La3Pd2PtSn3 (P-62m); r2SCAN; G 44.1 GPa; elastic modulus 114 GPa; Poisson coefficient 0.29; ρ_calc 9.08 g/cc; bulk modulus B 91.8 GPa; universal elastic anisotropy index 0.09
tetragonal Nb3Si (I-4), temperature: 600 K; r2SCAN (remark: metallic, and in good metals electrons carry most of the heat; the lattice part leaves out scattering by electrons, so may be too high); intragranular κ_lat along the a axis (grain size 100 nm) 2.1 W m⁻¹ K⁻¹; lattice thermal conductivity along the b axis within a single 100 nm grain 2.1 W m⁻¹ K⁻¹; lattice thermal conductivity along the c axis within a single 100 nm grain 3.0 W m⁻¹ K⁻¹
rhombohedral SnSe (tin selenide) (R3m); r2SCAN+rVV10 shifted to the HSE06 gap; refractive index in the long-wavelength limit 7.06; high-frequency dielectric constant 49.9; refractive index n (λ = 589 nm) 5.23; long-wavelength birefringence 0.155; birefringence Δn at 589 nm 0.157; threshold energy for direct absorption of 1 per micrometer 0.20 eV; vs measured: SnSe (Pnma): electronic permittivity = 18 (single crystal, along b, 295 K, far-infrared reflectance); SnSe (orthorhombic distorted rock salt, Pnma): refractive index = 3.9 (300 K)
CsAlS2 (C2/c); PBEsol; mh* (harmonic average over directions) 1.820 mₑ